DFT results

When MoMnFe2 in F-43m, no. 216 is calculated with DFT (r2SCAN), the cell volume per atom is 12.6 Å³ per atom.
We ran DFT (r2SCAN) on CuPtAl3 in P2/c, no. 13 (m/n superlattice, m = 2, n = 2) and found that its cell volume per atom is 15.4 Å³ per atom.
We ran PET-OMat-S (machine-learned potential) on NbMo7 in I4/mmm, no. 139 and found that its cell volume per atom is 16.1 Å³ per atom.
We ran rev-vdW-DF2 on SnSiGe2 in R3m, no. 160 ((0001) plane strained biaxially by +3%) and found that its cell volume per atom is 26.9 Å³ per atom.
We ran DFT (PBEsol) on TiPtSi in Pnma, no. 62 and found that its cell volume per atom is 14.5 Å³ per atom.
When LiMg2Rh in Fm-3m, no. 225 is calculated with DFT (r2SCAN), the cell volume per atom is 15.9 Å³ per atom.
We ran r²SCAN+rVV10 on AuSnBO4 in P1, no. 1 and found that its cell volume per atom is 12.1 Å³ per atom.
We ran PET-OMAD-S (machine-learned potential) on SrGa2Se2Te2 in Cccm, no. 66 and found that its cell volume per atom is 29.2 Å³ per atom.
We ran DFT (r2SCAN) on Sr3Rh3As2 in Pnma and found that its cell volume per atom is 22.6 Å³ per atom.
We ran DFT (r2SCAN) on Zr2V2Rh in I4/mmm, no. 139 and found that its cell volume per atom is 17.3 Å³ per atom.
When Bi2STeCl2 in P3m1 (+2% uniaxial strain along [0001]) is calculated with DFT (LDA), the cell volume per atom is 28.9 Å³ per atom.
We ran r²SCAN+rVV10 on CsCdAlSb2 in Cmme, no. 67 and found that its cell volume per atom is 35.5 Å³ per atom.
When Ca2PtNiGe2 in P-4m2, no. 115 is calculated with HISS, the cell volume per atom is 20.3 Å³ per atom.
We ran DFT (PBEsol) on K2AgF3 in P-3m1, no. 164 and found that its cell volume per atom is 17.1 Å³ per atom.
When trifluorosulfonium tetrafluoroborate ((SF3)(BF4)) in Pnma, no. 62 is calculated with r²SCAN+rVV10, the cell volume per atom is 12.3 Å³ per atom. In the lab, it shows a volume of 13.77 Å³/atom (diffraction).
When Mg3NbIr4 in P4/mmm is calculated with DFT (r2SCAN), the cell volume per atom is 15.0 Å³ per atom.